Calculated properties

Q: What does r2SCAN give for cubic scandium fluoride (Pm-3m)?
A: The lattice constant a is 4.042 Å, the density is 2.564 g/cm³ and the mean distance to the nearest neighbour is 2.021 Å.
Measurements on it find a = 4.013 Å (300 K, diffraction) and a density of 2.5 g/cm³.

Q: What does PBEsol give for trigonal lithium zirconium nitride (P-3m1) (uniaxially strained by +1% along [11-20])?
A: The lattice constant a is 3.263 Å, the lattice constant c is 5.407 Å, the density is 4.409 g/cm³, the mean distance to the nearest neighbour is 2.100 Å, the shortest distance from N to its first shell of neighbours is 2.067 Å and the longest distance from N to its first shell of neighbours is 2.243 Å.
In the lab, unstrained Li2ZrN2 (P-3m1) shows a = 3.285, c = 5.461 Å (powder diffraction).

Task: estimate the PBEsol result for hafnon (hafnium silicate) (under an applied pressure of 12 GPa).
Answer: lattice constant a 6.466 Å, lattice constant c 5.896 Å, density 7.290 g/cm³, mean distance to the nearest neighbour 1.688 Å, shortest distance from Si to its first shell of neighbours 1.612 Å and longest distance from Si to its first shell of neighbours 1.612 Å
Measurements on HfSiO4 (hafnon, zircon type, I41/amd) at ambient pressure find a = 6.58, c = 5.98 Å (X-ray diffraction) and a density of 7 g/cm³.

Q: What does rev-vdW-DF2 give for Co substituting for Mn (Co<sub>Mn</sub>) in monoclinic H2 Mn1 O2 (C2/m) (sublattice concentration 1/6)?
A: The lattice constant a is 5.692 Å, the lattice constant b is 3.281 Å, the lattice constant c is 4.601 Å, the mean distance from the doped site to its 6 nearest neighbours is 2.134 Å and the change in volume per atom is -2.113 %.

Task: estimate the PBEsol result for trigonal C2 Hf1 Si1 (P3m1) (uniaxially strained by -1.6% along [1-100]).
Answer: lattice constant a 3.327 Å, lattice constant c 5.357 Å, density 7.387 g/cm³, mean distance to the nearest neighbour 1.938 Å, shortest distance from Si to its first shell of neighbours 1.851 Å and longest distance from Si to its first shell of neighbours 2.004 Å

Task: estimate the PBEsol result for Li (Im-3m).
Answer: lattice constant a 3.426 Å, density 0.573 g/cm³ and mean distance to the nearest neighbour 2.967 Å
Experiment gives it a = 3.509 Å (bcc, 293 K) and a density of 0.53 g/cm³ (bcc, 293 K).

Task: estimate the PBEsol result for tetragonal B1 In1 N2 (P-4m2).
Answer: lattice constant a 2.919 Å, lattice constant c 4.653 Å, density 6.436 g/cm³, mean distance to the nearest neighbour 1.776 Å, shortest distance from In to its first shell of neighbours 2.112 Å and longest distance from In to its first shell of neighbours 2.112 Å

Q: What does PBEsol give for delafossite copper gallium oxide (R-3m)?
A: The lattice constant a is 2.974 Å, the lattice constant c is 17.14 Å, the density is 6.271 g/cm³, the mean distance to the nearest neighbour is 1.882 Å, the shortest distance from Ga to its first shell of neighbours is 1.993 Å and the longest distance from Ga to its first shell of neighbours is 1.993 Å.
When it is measured, a = 2.98, c = 17.1 Å (delafossite) and the density is 6.034 g/cm³ (X-ray).

Task: estimate the PBEsol result for B2 rhodium aluminide.
Answer: lattice constant a 2.972 Å, density 8.215 g/cm³, mean distance to the nearest neighbour 2.574 Å and mean distance from Al to its 8 nearest neighbours 2.574 Å
Experimentally, it has a = 2.98 Å (CsCl type) and a density of 8.1 g/cm³ (X-ray).

Q: What does PBEsol give for layered hexagonal MgMoN<sub>2</sub> (biaxially strained by +2% in the (0001) plane)?
A: The lattice constant a is 2.957 Å, the lattice constant c is 10.44 Å, the density is 6.231 g/cm³, the mean distance to the nearest neighbour is 2.139 Å, the shortest distance from Mo to its first shell of neighbours is 2.129 Å and the longest distance from Mo to its first shell of neighbours is 2.129 Å.
In the lab, unstrained MgMoN2 (P63/mmc) shows a = 2.911, c = 10.55 Å (298 K, diffraction).

Q: What does PBEsol give for tetragonal Cd2 S1 Te1 (P-4m2)?
A: The lattice constant a is 4.370 Å, the lattice constant c is 6.141 Å, the density is 5.446 g/cm³ and the mean distance to the nearest neighbour is 2.621 Å.

Q: What does PBEsol give for rhombohedral germanium carbide (R-3m) (biaxially strained by -1.2% in the (0001) plane)?
A: The lattice constant a is 3.182 Å, the lattice constant c is 16.41 Å, the density is 5.862 g/cm³, the mean distance to the nearest neighbour is 1.768 Å, the shortest distance from Ge to its first shell of neighbours is 1.977 Å and the longest distance from Ge to its first shell of neighbours is 1.977 Å.

Q: What does PBE give for Pb substituting for As in NaSn2As2 (R-3m) (1 in 14)?
A: The lattice constant a is 4.116 Å, the lattice constant c is 27.83 Å, the mean distance from the doped site to its 3 nearest neighbours is 2.975 Å and the change in volume per atom is 1.922 %.

Task: estimate the PBEsol result for hexagonal nickel nitride (P6<sub>3</sub>22).
Answer: lattice constant a 4.546 Å, lattice constant c 4.240 Å, density 8.320 g/cm³ and mean distance to the nearest neighbour 1.857 Å
Experiment gives it a = 4.622, c = 4.306 Å. Experiment gives Ni3N (hexagonal, P6322) a density of 7.66 g/cm³.

Task: estimate the PBEsol result for beta-mercury sulfide (F-43m).
Answer: lattice constant a 5.889 Å, density 7.567 g/cm³, mean distance to the nearest neighbour 2.550 Å and shortest distance from Hg to another atom 2.550 Å
In the lab, it shows a = 5.852 Å (sphalerite, 298 K) and a density of 7.712 g/cm³ (sphalerite, 298 K, X-ray density).

Task: estimate the PBEsol result for L12 ScGa3 (Pm-3m).
Answer: lattice constant a 4.051 Å, density 6.349 g/cm³ and mean distance to the nearest neighbour 2.864 Å
As measured, it has a = 4.092 Å (cubic AuCu3-type, powder X-ray diffraction).